First-principles data

| compound | symmetry | system | functional | remark | result | experimental value |
|---|---|---|---|---|---|---|
| trigonal HfZrSnSe6 | P312, No. 149 | ε_biax = -1.5% in the (0001) plane | revTPSS | doubtful: the gap is so narrow that the bands may be crossed or inverted | calculated min. direct gap 0.308 eV | - |
| KTl2PbCl5 | Cmc21 | - | r2SCAN+rVV10 | - | ΔE_hull 74 meV per atom; E_coh per atom 3.17 eV atom⁻¹; theoretical density 4.80 g/cm³; spin-orbit-corrected formation energy per atom -1.396 eV atom⁻¹ | - |
| tetragonal Cs4VTe4 | P4_2/nmc, No. 137 | - | r2SCAN+rVV10 | - | closest V–Te contact distance 2.57 Å; closest Cs–Te contact distance 3.87 Å | - |
| orthorhombic Sr2Ir5Ge4 | Fmmm, No. 69 | - | DFT-r2SCAN | - | interband imaginary permittivity ε″ at 3 eV 8.6; interband imaginary permittivity ε″ at 5 eV 6.3 | - |
| monoclinic Li3NiCo2O6 | C2/m, No. 12 | - | r2SCAN+U | - | effective hole mass along a direction tilted 5° from the normal to the b–c plane 1.6 m_e; mh at 5° to [001] 4.0 m_e; effective hole mass parallel to b 16 m_e | - |
| hexagonal Sc3Pd3Al2 | P6_3/mcm, No. 193 | - | DFT-r2SCAN | - | CIELAB lightness L* 79; color coordinate a* 0.00; yellowness (b*) 7; C* (CIELAB color) 7 | - |
| monoclinic Na2Ga2GeO6 | C2/m, No. 12 | vacant O site (Va_O), 8j site at (0.22, 0.16, 0.69), most favorable growth conditions for the defect | r2SCAN with HSE06 band edges | further charges may be stable | defect formation energy at mid-gap 1.58 eV | - |
| rhombohedral LaAsO3 | R-3m, No. 166 | - | r2SCAN+rVV10 | - | ΔE_hull 205 meV per atom; E_coh per atom 5.69 eV atom⁻¹; theoretical density 4.62 g/cm³ | - |
| hexagonal Ti3N2S (0001) | P6_3/mmc, No. 194 | - | DFT-r2SCAN | - | work function 5.26 eV | - |
| NpPd5Al2 | I4/mmm | - | DFT-r2SCAN | - | largest sphere-integrated spin magnetisation 3.63 Bohr magnetons | - |
| PtF4 | Cmce | - | r2SCAN+rVV10 | - | mean atomic volume 11.7 Å³/atom | PtF4 (Fdd2): volume = 12.71 Å³/atom (293 K, diffraction) |
| TiTeS | C2/m | - | DFT-HSE06 | - | calculated electronic band gap 0.00 eV | - |
| tetragonal Ta3Ir4Ag | P4/mmm, No. 123 | - | DFT-r2SCAN | - | N(E) within ~0.2 eV of EF 0.737 states/eV per atom | - |
| orthorhombic LaPdAu | Cmcm, No. 63 | - | DFT-r2SCAN | - | average interband ε₂ between 800 and 2500 nm 28 | - |
| Zr2InSn3 | C2 | - | DFT-r2SCAN | - | formation energy from the elements -0.39 eV atom⁻¹ | - |
| monoclinic LiNi2O(PO4) | Cc, No. 9 | - | r2SCAN+U | - | theoretical density 4.24 g/cm³; ΔE vs. competing phases 126 meV per atom | - |
| orthorhombic Lu2WO6 | P2_12_12_1, No. 19 | H interstitial (H_i) | r2SCAN with HSE06 band edges | - | (0/+1) CTL above the VBM 4.02 eV; donor ionization energy (0/+1) 0.95 eV; acceptor ionization energy (-1/0) 4.42 eV; (-1/0) CTL below the CBM 0.54 eV | - |
| ThAl4C4 | I4/m | - | DFT-r2SCAN | - | mean atomic volume 12.5 Å³/atom | - |
| rhombohedral CaLaMg17 | R3m, No. 160 | - | DFT-r2SCAN | - | unsigned quadrupole coupling constant (QCC) of La 2.90 MHz; highest La NQR frequency 0.621 MHz | - |
| orthorhombic Y2FeSi | Amm2, No. 38 | - | DFT-r2SCAN | - | ρλ product along the least favorable axis 203 ×10⁻¹⁶ Ω m²; spin polarization of the current 73 % | - |
| film of crystalline TiW on a-Al2O3, with 2 interfacial O atoms per nm² | - | - | r2SCAN with HSE06 band edges | a learned potential made the glass; doubtful | EF − Ev at the interface 4.144 eV | - |
| monoclinic C10H8Cl2N2S2Sn | C2/c, No. 15 | - | r2SCAN+rVV10 | - | Vzz at the N nucleus -3.99 ×10²¹ V/m²; quadrupole asymmetry parameter for nitrogen 0.60; unsigned quadrupole coupling constant (QCC) of N 1.97 MHz; highest N NQR frequency 1.77 MHz; Vzz at the Sn nucleus -8.36 ×10²¹ V/m²; quadrupole asymmetry parameter for tin 0.07 | - |
| Mg0.9Cd0.1CN2 | R-3m, No. 166 | disordered solid solution | DFT-r2SCAN | - | enthalpy of mixing 3.3 meV per atom; regular-solution coefficient of the mixing energy 0.145 eV per shared site; theoretical density 2.74 g/cm³; relative volume deviation from Vegard's law 0.1 % | - |
| anti-Ruddlesden–Popper Ca4As2O | I4/mmm | - | DFT-HSE06 | - | hole Fermi surface complexity factor (HSE06) 1.3; mh* in the lightest direction (HSE06) 0.62 m_e; mh* in the heaviest direction (HSE06) 0.66 m_e; minimum vertical separation between the two highest valence bands near the VBM (HSE06) 0.01 eV; assured hole Fermi surface complexity factor (HSE06) 1.3; assured HSE06 hole DOS effective mass 0.77 m_e | - |
| Ca2PtSnO6 | P21/c | self-trapped electron | DFT-r2SCAN | - | energy gain of the trapped state over the delocalized state 0.21 eV; level depth from the CBM (E_CBM − E) 1.04 eV; lattice distortion energy 0.83 eV | - |
| orthorhombic Ba2HfO4 | Pbam, No. 55 | Va_Ba migration, ion charge: 2, path: the easiest | r2SCAN on a learned potential's paths | - | migration barrier 0.43 eV | - |
| 2H-SnS2 | - | +0.8% strain applied along the [11-20] axis | rev-vdW-DF2 | - | strain energy 0.457 meV per atom; applied uniaxial stress (σ > 0 for tension) 0.844 GPa | - |
| film of hexagonal Co (0001) on ZnGeO3 (0001) | - | - | r2SCAN+rVV10 | - | shortest interfacial contact distance 2.55 Å; interface dipole 0.34 eV | - |
| cubic K4Pa3UO12 | Im-3m, No. 229 | - | DFT-HSE06 | - | calculated electronic band gap 4.02 eV | - |
| monoclinic BaTiSiO5 | C2/c, No. 15 | - | DFT-r2SCAN | has imaginary modes | clamped-ion dielectric permittivity ε(∞) 4.32; index of refraction (n) 2.08; optical birefringence 0.239; normal-incidence reflectivity from ε∞ 0.123; electronic polarizability volume 13.1 Å³ per formula unit; ωLO,max 955 cm^-1 | - |
| tetragonal Ca4Mg3Cu | P4/mmm, No. 123 | - | DFT-r2SCAN | - | DOS at EF 0.78 per eV per atom | - |
| cubic Laves phase ZrCo2 (110) | - | a half layer of Co termination above ZrCo | DFT-r2SCAN | - | work function 4.09 eV | - |